According to PET-OMat-S (machine-learned potential), ErAuAg4 (F-43m) (remark: not the ground state) has a V/N of 20 Å³ per atom.

At the DFT (r2SCAN) level, BaPtGaAl2 (I4mm) shows a L* (CIELAB colour) of 81, an a* value of 2, a color parameter b* of 5 and a C* value in CIELAB color space of 5.

At the hybrid DFT (HSE06) level, Ni4Au3In2 (C2/m) shows an enthalpy of formation of -0.1 eV/atom.

According to r2SCAN+SOC, conduction electrons in Ga4SnSb2Te (I-42m) (remark: The undoped crystal's own electrons and holes change the coefficient by 10 μV/K or more up to 10¹⁸ per cm³ at 600 K and up to 10¹⁹ at 900 K, and the second set's often at heavier doping and lower temperature too. Those values hang on the gap, and on giving electrons and holes the same relaxation time. r2SCAN usually makes a gap too narrow. HSE06 gives these bands a gap of 0.63 eV) has a Seebeck coefficient S at T = 300 K and doping concentration 1e+18 cm⁻³ of -110 μV/K, a Seebeck coefficient S at T = 300 K and doping concentration 1e+19 cm⁻³ of -121 μV/K and a Seebeck coefficient S at T = 300 K and doping concentration 1e+20 cm⁻³ of -79 μV/K.

According to hybrid DFT (HSE06), the Vac_Ge defect in zincblende Si0.5Ge0.5 (ordered alloy phase) (remark: v_Ge(0) can rearrange into a lower defect; shallow levels aren't counted) has a highest stable charge state of 0 e.

According to HSE06+SOC, Ag3SbS4 (Pmn2_1) has a thermoelectric power of the undoped crystal parallel to the a axis at 900 K of -421 μV/K, an intrinsic b-axis thermopower at 900 K of -555 μV/K and a Sc (undoped, 900 K) of -507 μV/K.

According to DFT (r2SCAN), Ca2CuF6 (P4_2/mnm) has a convex hull distance ΔE_hull of 104 meV atom⁻¹, a cohesive energy (E_coh) of 4.83 eV/atom and a density ρ of 3.36 g cm⁻³.

At the r2SCAN+SOC level, Tl2In2TeSe3 (Fmm2) shows a bandgap (r2SCAN, SOC included) of 0.65 eV.

At the r2SCAN with HSE06 band edges level, the Vac_Zn defect in Cu2ZnSnS4 (Pmn2_1) (in the growth regime where the defect forms most readily) (remark: further charges may be stable) shows a defect formation energy with EF halfway between the VBM and CBM of 1.26 eV.

Experimentally, ZnO (hexagonal (6mm), P63mc) has a refractive index of 2.106 (at 450 nm, in the basal plane). Experimentally, ZnO (zincite, P63mc) has a refractive index of 2.029 (at 589 nm, along c, natural mineral, contains Mn). At the DFT (r2SCAN) level, ZnO (P6_3mc) shows a refractive index n⊥ for polarisation normal to c of 2.106 and a refractive index for light polarized along the c axis of 2.112.

At the r2SCAN+rVV10 level, the hexagonal CrSb(0001)/monoclinic CaTiSiO5(100) interface shows a shortest interfacial contact distance of 1.97 Å and a dipole potential step across the interface of -0.55 eV.

Measurements on BeGeN2 (Pmc21) find a band gap of 4.9 eV (powder, diffuse reflectance). According to GW (G0W0@r2SCAN), BeGeN2 (I-42d) has a calculated direct band gap of 5.06 eV, a quasiparticle renormalization factor Z at the VBM of 0.80, a quasiparticle renormalization factor Z at the CBM of 0.84, a calculated Eg^SOC of 4.99 eV and a calculated Eg^dir (with SOC) of 5.06 eV.